r²SCAN+rVV10 run on C7H11CuI2N2 (C2/m) finished: C 2p orbital occupancy per atom = 2.6, band center ε_2p − E_VBM of occupied C states = -6.37 eV, I 5p orbital occupancy per atom = 5.5, band center ε_5p − E_VBM of occupied I states = -2.51 eV
PBEsol+DMFT run on ordered Zr1.5Ti0.5N (Amm2) finished: largest paramagnetic-state d-shell local moment at long times = 0.087 μ_B, maximum equal-time d-shell moment = 1.489 μ_B, quasiparticle mass enhancement 1/Z = 1.050
r²SCAN run on CaLa2Ga3 (P4/mmm), +2.4% uniaxial strain along [001], other dimensions held finished: lowest ω_opt(Γ) (< 0 if imaginary) = 55.07 cm⁻¹
r²SCAN+rVV10 run on TaHfB2 (Amm2) finished: particle elongation (Gibbs–Wulff construction) = 1.1, equilibrium morphology flatness = 1.05, fraction of the Wulff shape covered by the predominant {hkl} family = 38 %, average surface energy γ_avg of the Wulff particle = 3.432 J/m2, E_form (5 nm NP) = -0.529 eV per atom, sphericity Ψ of the equilibrium particle shape = 0.95
r²SCAN run on Re2CaO8 (I-4) finished: ΔH_f = -2.14 eV per atom
r²SCAN+rVV10 run on Mg0.25Zn0.75Te (P63mc), random alloy finished: mean Mg–Te NN distance = 2.76 Å, mean Zn–Te NN distance = 2.64 Å
optB88-vdW run on CuPt-ordered InAlP2 (R3m), +2% uniaxial strain along [0001], other dimensions held finished: calculated band-gap energy = 1.30 eV [lab value: Al0.5In0.5P (alloy, F-43m): smallest direct gap 2.69 eV (film, 5 K)]
r²SCAN run on BiYO2F2 (P-4m2) finished: effective mass of electrons = 0.45 m_e
r²SCAN run on AlFe6Mn (0 1 0) (Cmmm) finished: surface energy = 2.48 J/m2
a search for hops corrected in HSE06 (with a learned potential, which alone relaxed some or all structures) run on Ca2NCl (R-3m), ion: Cl, by: vacancy, directions: 1 finished: E_m(V_Cl) along the lowest-barrier path (HSE06) = 0.95 eV
r²SCAN with HSE06 band edges run on Ni3Sn4 on 6H-SiC(0001) (remark: this method failed its lab check) finished: electron injection barrier = 1.09 eV, hole injection barrier = 1.82 eV
r²SCAN+U and HSE06 run on NiMgO2 (R-3m) finished: high-frequency dielectric constant = 3.77, ionic permittivity = 6.63, RI = 1.94, n_max − n_min = 0.029, electronic zero-frequency reflectivity R(0) = 0.103, electronic polarizability = 4.23 Å³ per formula unit
HSE06 run on HgAg2GeSSe3 (0 1 0) (Cm), 8.3 Å thick finished: surface IP = 6.45 eV
r²SCAN+U run on ZrVO4 (P2/c) finished: maximum local magnetic moment = 0.77 μ_B, saturation magnetic polarisation J_s = 0.00 T, magnetic energy difference ΔE = E_other − E_FM (lowest-energy other order) = -1 meV per magnetic atom
r²SCAN run on ordered In0.5Ga0.5O (R-3m), T = 600 K finished: median mean free path of heat carriers = 16 nm, v_median of heat-carrying phonons = 3.2 km/s, median τ of heat-carrying phonons = 4.2 ps
r²SCAN+rVV10 run on ZnC (P-3m1) finished: ħω_p (intraband, unscreened) = 6.00 eV, lowest of the three principal unscreened plasma energies = 1.49 eV, lowest volume plasmon energy E_p = 8.69 eV, interband absorption edge = 0.33 eV, plasmonic figure of merit −ε′/ε″ at 633 nm = 0.09, absorptance averaged over the solar spectrum in the opaque limit = 48 %
r²SCAN+rVV10 run on Sn3CuAs4 (Pmn2_1) finished: ΔH_f = -0.03 eV per atom
r²SCAN run on MoP4 (C2/m) finished: cell volume per atom = 16.3 A^3/atom
a dielectric-dependent hybrid with spin–orbit coupling run on β-Ga2O3/β-Al1.5In0.5O3 on β-Al0.5In0.5GaO3(010) (remark: this method failed a lab check: barrier for holes) finished: band offset VBM(first layer) − VBM(second layer) = 0.278 eV
PBEsol run on Na2Au2SeS5 (C2) (remark: doubtful) finished: hole effective mass (harmonic mean over directions) = 1.371 m_e
r²SCAN+rVV10 run on C28H22CuN4O6 (P-1) finished: saturation magnetic polarisation J_s = 0.020 T
r²SCAN run on half-Heusler ScPtSb (F-43m) finished: second-order elastic constant C11 = 191 GPa, second-order elastic constant C12 = 90.8 GPa, second-order elastic constant C44 = 68.5 GPa
r²SCAN+rVV10 run on BiPd2La2 (P4/mbm) finished: wavelength of the reflectance dip = 490 nm, reflectance at the dip minimum = 42 %
r²SCAN+rVV10 run on CrPtSe4 (C2/m) finished: (ρλ)_max (worst transport axis) = 47.7 ×10⁻¹⁶ Ω m²